With DFT-r2SCAN, we obtain for Y$_{2}$Zr$_{3}$Ge$_{4}$ (P2$_{1}$/c, monoclinic) an average volume per atom of 20.9 Å^3/atom. Calculations on AgGaI$_{4}$ (I$\bar{4}$, tetragonal) with r²SCAN+rVV10 yield an average volume per atom of 38.3 Å^3/atom. Calculations on PtAg3 (Pm-3m) (at 4 GPa) with DFT-HSE06 yield an average volume per atom of 16.3 Å^3/atom. Calculations on C10H20Cl3NbO2 (P-1) with r²SCAN+rVV10 yield an average volume per atom of 9.6 Å^3/atom. Calculations on Ba$_{4}$PtP (P2/m, monoclinic) (ε$_{biax}$ = -1% in the (010) plane) with MACE-MPA-0 (machine-learned potential) yield an average volume per atom of 48.1 Å^3/atom. Calculations on NbPtS$_{2}$Se$_{2}$ (Pm, monoclinic) (P = 2 GPa) with rev-vdW-DF2 yield an average volume per atom of 19.4 Å^3/atom. Calculations on NaY$_{2}$AgSe$_{4}$ (P2/m, monoclinic) (uniaxial [010] strain of -3%) with DFT-r2SCAN yield an average volume per atom of 24.5 Å^3/atom. With DFT-PBEsol, we obtain for SrYF5 (Immm) an average volume per atom of 19.5 Å^3/atom. With DFT-r2SCAN, we obtain for ordered Sc$_{2}$P$_{0.5}$As$_{0.5}$Bi (P2/m, monoclinic) an average volume per atom of 23.1 Å^3/atom. With r²SCAN+U, we obtain for MgCo$_{4}$(P$_{2}$O$_{7}$)$_{4}$ (P1, triclinic) an average volume per atom of 11.4 Å^3/atom. Calculations on Fr$_{4}$HfTe$_{4}$ (I$\bar{4}$2m, tetragonal) with r²SCAN+rVV10 yield an average volume per atom of 52.0 Å^3/atom. With optB88-vdW, we obtain for CaAuZn$_{2}$Ge (I4mm, tetragonal) an average volume per atom of 19.8 Å^3/atom. With DFT-PBEsol, we obtain for Ta$_{2}$SiC (P6$_{3}$/mmc, hexagonal) an average volume per atom of 13.5 Å^3/atom. With DFT-r2SCAN, we obtain for PaBe13 (Fm-3c) an average volume per atom of 9.5 Å^3/atom. With DFT-r2SCAN, we obtain for Ag2Se (Pn-3m) an average volume per atom of 30.1 Å^3/atom. Experimentally, Ag2Se (P212121) has a volume of 19.86 Å³/atom (290 K, diffraction). Calculations on K3Pu3TeS8 (R-3m) with r²SCAN+rVV10 yield an average volume per atom of 28.1 Å^3/atom. With DFT-r2SCAN, we obtain for K3DyV2O8 (P-3m1) an average volume per atom of 16.3 Å^3/atom. In experiments on it, the volume is 16.38 Å³/atom (293 K, diffraction). Calculations on CaInAs (P4/nmm, tetragonal) with r²SCAN+rVV10 yield an average volume per atom of 26.8 Å^3/atom. Calculations on K$_{4}$Tl$_{4}$Al$_{6}$Si$_{6}$O$_{24}$ClF (P23, cubic) with DFT-r2SCAN yield an average volume per atom of 17.3 Å^3/atom. Calculations on PbGeTe6 (P4/mmm) with PET-MAD-S 1.6 (machine-learned potential) yield an average volume per atom of 31.9 Å^3/atom. With DFT-r2SCAN, we obtain for YPt$_{2}$Zn (I4/mmm, tetragonal) an average volume per atom of 17.4 Å^3/atom. With BEEF-vdW, we obtain for Sc$_{2}$CrNi$_{9}$ (P4/mmm, tetragonal) an average volume per atom of 12.3 Å^3/atom. Calculations on Y$_{4}$In$_{2}$N (I4/mmm, tetragonal) with r²SCAN+rVV10 yield an average volume per atom of 25.1 Å^3/atom. With DFT (LDA), we obtain for L21 TiCo$_{2}$Ge an average volume per atom of 11.6 Å^3/atom. Calculations on K3Np2PuTe6 (C2/m) with r²SCAN+rVV10 yield an average volume per atom of 36.6 Å^3/atom. Calculations on Gd7GaMo12O48 (Cm) with DFT-r2SCAN yield an average volume per atom of 17.0 Å^3/atom. With DFT-PBEsol, we obtain for delafossite CuInO2 (R-3m) (-0.5% uniaxial strain along [0001]) an average volume per atom of 13.5 Å^3/atom. Experimentally, unstrained CuInO2 (R-3m) has a volume of 13.60 Å³/atom (diffraction). With DFT (LDA), we obtain for monoclinic sodium nickelate an average volume per atom of 9.3 Å^3/atom. Measurements on it find a volume of 9.98 Å³/atom (diffraction). Calculations on Sc$_{2}$GaC (P6$_{3}$/mmc, hexagonal) with SevenNet-0 (machine-learned potential) yield an average volume per atom of 17.4 Å^3/atom. Calculations on Ba$_{3}$In$_{2}$O$_{5}$Te (P4/mmm, tetragonal) with DFT-r2SCAN yield an average volume per atom of 19.8 Å^3/atom. Calculations on Ca2Mg3Pd2 (C2/m) (-1% biaxial strain in the (001) plane) with DFT-HSE06 yield an average volume per atom of 22.9 Å^3/atom. With DFT-PBEsol, we obtain for LaAg2Si2 (Fmmm) an average volume per atom of 19.1 Å^3/atom. Experimentally, LaAg2Si2 (I4/mmm) has a volume of 19.63 Å³/atom (diffraction).